With PBEsol, we obtain for alpha-CdSO4 a volume per atom of 12 Å3/atom. In experiments on it, the volume is 12.12 Å³/atom (diffraction).
With B3LYP, we obtain for 211 MAX phase Nb2AlC a volume per atom of 15 Å3/atom.
Calculations on orthorhombic NbNiAs2 in Pnma, no. 62 with r²SCAN+rVV10 yield a volume per atom of 15 Å3/atom. As measured, it has a volume of 15.42 Å³/atom (diffraction).
Calculations on MgGa2SnN4 in Pmm2 with WC yield a volume per atom of 12 Å3/atom.
With r2SCAN, we obtain for Rh2PtAl in Cmmm a volume per atom of 14 Å3/atom.
With r²SCAN+rVV10, we obtain for orthorhombic Cs2RbPtO2 in Pnnm, no. 58 a volume per atom of 27 Å3/atom.
Calculations on LaScO2Se in Cmcm with r2SCAN yield a volume per atom of 18 Å3/atom.
Calculations on cubic RuPtPdCu in F-43m, no. 216 with r²SCAN+rVV10 yield a volume per atom of 14 Å3/atom.
With r2SCAN, we obtain for orthorhombic NbGe in Pnma, no. 62 a volume per atom of 17 Å3/atom.
With r2SCAN, we obtain for cubic PbV2O7 in Pa-3, no. 205 a volume per atom of 18 Å3/atom.
With HSE06+D3, we obtain for monoclinic GaSCl in P21/m, no. 11 a volume per atom of 26 Å3/atom.
Calculations on rhombohedral Pd2CuSn4 in R-3m, no. 166 with PBEsol yield a volume per atom of 20 Å3/atom.